With r²SCAN+rVV10, we obtain for La2CoRhSi6 (Amm2) a V/N of 17.2 A^3/atom. Calculations on La1 Ni1 Sb2 (P4/nmm, no. 129) with rMS-RPBEl yield a V/N of 24.3 A^3/atom. With PET-OMat-S (machine-learned potential), we obtain for Al1 Ru2 Si1 (Fm-3m, no. 225) (-0.5% [110] uniaxial strain) a V/N of 12.9 A^3/atom. Calculations on Au3 Ga4 Na1 S8 (P1, no. 1) with r²SCANh yield a V/N of 22.9 A^3/atom. Calculations on Au4 Ti1 (I4/mmm, no. 139) with vdW-DF-cx (remark: doubtful: it relaxed to a cell whose proportions differ from the given one's by over 8%) yield a V/N of 18.3 A^3/atom. Calculations on Ga2 Hg2 S3 Se1 (Cm, no. 8) with rVV10 yield a V/N of 25.0 A^3/atom. With r²SCAN+SOC, we obtain for La2 O6 Sn1 Sr1 (R-3, no. 148) (-4.5% [11-20] uniaxial strain) a V/N of 15.4 A^3/atom. Calculations on O4 Pt1 Ti1 (I4_1md, no. 109) with HSE06 hybrid DFT yield a V/N of 10.6 A^3/atom. Calculations on Al1 Ca1 Sn5 (R3m, no. 160) with r2SCAN meta-GGA yield a V/N of 32.4 A^3/atom. Calculations on Br1 Ca2 N2 (C2/c, no. 15) (+1% (010) biaxial strain) with DFT (PBEsol) yield a V/N of 17.7 A^3/atom. Calculations on V3Sn (Cmcm) with r2SCAN meta-GGA yield a V/N of 15.5 A^3/atom. Experimentally, V3Sn (Pm-3n) has a volume of 15.39 Å³/atom (diffraction). With r²SCAN0, we obtain for B2 TiNi a V/N of 13.8 A^3/atom. Experimentally, TiNi (P21/m) has a volume of 13.70 Å³/atom (diffraction). With r²SCAN+rVV10, we obtain for Ca1 Cl6 Er1 In1 (P-31c, no. 163) a V/N of 30.5 A^3/atom. With SevenNet-l3i5+D3(BJ) (machine-learned potential), we obtain for Br3 Hg2 I1 (Cm, no. 8) (at 2 GPa) a V/N of 29.0 A^3/atom. With r2SCAN meta-GGA, we obtain for Au4 Ga4 La3 (Immm, no. 71) a V/N of 22.9 A^3/atom. With HSE06 hybrid DFT, we obtain for Si3C (C2/m) a V/N of 14.9 A^3/atom.